At the r2SCAN+rVV10 level, Tl2Cd3(CN2)4 (space group C2/m) shows a calculated band gap of 1.77 eV. According to r2SCAN, Tl2Ba2Pb3F12 (space group C2/m, no. 12) has a calculated band gap of 4.34 eV. At the GW (G₀W₀@PBE) level, ordered GaTe0.5Se0.5 (space group R3m, no. 160) shows a calculated band gap of 0.82 eV. In experiments on GaTe0.5Se0.5 (alloy, monoclinic, C2/m), the band gap is 1.8 eV (nanostructure, photoluminescence). According to r2SCANh, KAs3O4Cl2 (space group P1) has a calculated band gap of 4.52 eV. At the HSE06 level, MgHgPO4 (space group P1, no. 1) shows a calculated band gap of 4.18 eV. According to r2SCAN, CaSb2O4 (space group P4_2/mbc, no. 135) has a calculated band gap of 2.96 eV. At the HSE06@PBE level, zinc-blende BeSe (space group F-43m, no. 216) shows a calculated band gap of 3.44 eV. When BeSe (F-43m) is measured, the band gap is 4.3 eV (adamantine, 300 K). According to PBE, AlBN2 (space group P-4m2, no. 115) has a calculated band gap of 3.05 eV. At the PBEsol+D3(BJ) level, antiperovskite Sr3PbO shows a calculated band gap of 0.00 eV. At the PBE level, RbNbCl6 (space group C2/c) shows a calculated band gap of 2.31 eV. According to DD-r2SCANH with spin-orbit coupling, Mg2RuH4 (space group Cmcm) has a calculated band gap of 2.02 eV. According to RPBE+SOC, ZrAl3 (space group Pm-3m, no. 221) (in the unit cell of ZrIr3) has a calculated band gap of 0.00 eV. Experiment gives unstrained ZrAl3 (tetragonal, I4/mmm) a band gap of 0 eV (a metal, no gap). At the r2SCAN level, ThUO4 (space group I4/mcm, no. 140) shows a calculated band gap of 0.81 eV. According to optB88-vdW, ordered GaTe0.125Se0.875 (space group P3m1, no. 156) ((0001) plane strained biaxially by -1.6%) has a calculated band gap of 0.45 eV. At the r2SCAN level, wurtzite CuCl shows a calculated band gap of 1.00 eV. As measured, CuCl (sphalerite, F-43m) has a band gap of 3.4 eV (4.2 K, direct). According to HSE06, Rb2PtH4 (space group I4/mmm, no. 139) has a calculated band gap of 3.63 eV.